First-principles data

PbTe (space group P63/mmc) by r2SCAN+rVV10 → heat of formation -0.47 eV/atom; vs experiment: PbTe (B1, Fm-3m): formation enthalpy = -73.2 kJ/mol (298 K)
2H-GaP by GGA-PBEsol → CBM effective mass 0.18 m₀; vs experiment: GaP (F-43m): electron mass = 0.25 m_e (n-type, cyclotron mass, B along [100], pulsed-field cyclotron resonance)
LiNi2O4 (space group Fd-3m) by r2SCANh → heat of formation -1.33 eV/atom
Pa3Ir3Sb4 (space group I-43d) by r²SCAN → V/N 22.4 Å3/atom
Mg2CrRuO6 (space group R3) by r2SCAN+U → maximum local moment m_max 2.31 Bohr magnetons, saturation magnetisation μ_0M_s 0.00 T, min(E_non-FM) − E_FM -105 meV per magnetic atom
CaF2-type NiSi2, under 6 GPa pressure by GGA-PBE → average DOS within approximately ±0.2 eV of the Fermi level 0.291 states/eV per atom, mean carrier speed at the Fermi energy 6.603 10⁵ m/s
Cs2AgBiBr6 (space group Fm-3m) by WC → V/N 35.4 Å3/atom
Al (space group Fm-3m), (111)-plane biaxial strain: +1.6% by r²SCAN → bulk resistivity at room temperature 2.3 uOhm cm; vs experiment: unstrained Al (Fm-3m): resistivity = 2.65 μΩ cm (293 K)
InI (space group Cmcm), under 3 GPa pressure by GLLB-SC → computed lowest direct bandgap 1.134 eV
H2BAsO5 (space group P1) by r2SCAN+rVV10 → theoretical density 2.96 g cm⁻³, cohesive energy of the solid 4.69 eV/atom
InAlP2 (space group P3m1), -0.8% biaxial strain in the (0001) plane by GGA-PBEsol → strain component in the direction normal to (0001) 0.432 %
YScInN3 (space group I4mm) by PW91 → CBM effective mass 0.29 m₀
CuGaSiSe4 (space group I-4) by HSE → Heyd–Scuseria–Ernzerhof (HSE06) bulk modulus B 43 GPa, elastic shear modulus μ at the HSE06 level 28 GPa, elastic modulus E at the HSE06 level 70 GPa
antifluorite Be2C by HSE → computed E_g 1.92 eV
CoICl (space group P3m1) by r2SCAN+U+rVV10 → net spin moment 0.00 μ_B/atom
rhombohedral LaAlO3 (space group R-3c), (0001)-plane biaxial strain: -0.5% by GGA-PBEsol → lattice parameter a 5.333 Å, c lattice constant 13.09 Å, theoretical density 6.609 g cm⁻³, average distance from each atom to its closest neighbor 2.013 Å, smallest first-neighbour distance of aluminum 1.896 Å, longest center-to-vertex distance in the Al coordination polyhedron 1.896 Å; vs experiment: unstrained LaAlO3 (R-3c): a = 5.36, c = 13.086 Å (diffraction); unstrained LaAlO3 (perovskite, R-3c): density = 6.532 g/cm³ (from unit-cell volume)
GaB5As6 (space group Pmm2) by GGA-PBEsol → V/N 14.9 Å3/atom
MoTe2, two-dimensional (2D) nanosheet by rev-vdW-DF2 → electron affinity (EA) 3.97 eV
Ba2Sc2O5 (space group Ima2), compare: mixture by LDA against the same mixture → LDA energy relative to the mixture of competing phases 41 meV per atom
rock-salt TiN (space group Fm-3m), -2.4% uniaxial strain along [110] by MEAM (force field) → V/N 9.4 Å3/atom; vs experiment: unstrained TiN (Fm-3m): volume = 9.49 Å³/atom (diffraction)
TiCoCu2 (space group P4mm) by GGA-PBEsol → V/N 12.1 Å3/atom
CaY2S2F4 (space group I4/mmm) by r²SCAN → heat of formation -3.65 eV/atom
Sr3InGeI5 (space group P3m1) by optB86b-vdW (remark: the crystal is unstable) → reaction energy for release of solid iodine 1.06 eV per I atom
HfTeSe (space group Cm) by HSE → computed smallest direct band-gap energy E_g,dir 1.48 eV